Laboratory data

By experiment, one obtains for CuMn3As2 (Pnma, 24 atoms per cell, diffraction) a cell volume of 369 Å³.
By experiment, one obtains for C9H7N7 (Pc, 46 atoms per cell, 153 K, diffraction) a cell volume of 454 Å³.
Measurements on Na3MgC2ClO6 (Fd-3, 208 atoms per cell, diffraction) yield a cell volume of 2780 Å³.
By experiment, one obtains for Zr2CS (P63/mmc, 8 atoms per cell, 303 K, powder X-ray diffraction) a cell volume of 122 Å³.
Measurements on Bi6Te2O15 (Pnma, Z = 4, diffraction) yield a cell volume of 1310 Å³.
Measurements on BiTeI (P3m1, Z = 1) yield a cell volume of 111 Å³.
By experiment, one obtains for Sc2W3O12 (Pbcn, Z = 4, 300 K, diffraction) a cell volume of 1240 Å³.
Measurements on AmO2 (Fm-3m, 12 atoms per cell, diffraction) yield a cell volume of 155 Å³.
Measurements on C8H9BO5 (P-1, Z = 2, 100 K, diffraction) yield a cell volume of 430 Å³.
Measurements on RbBr (rocksalt, Fm-3m, Z = 4) yield a cell volume of 320 Å³.
By experiment, one obtains for AgC5N6H3 (P21/c, Z = 4, 273 K, diffraction) a cell volume of 643 Å³.
Measurements on Rb2CO3 (P21/c, Z = 4, diffraction) yield a cell volume of 431 Å³.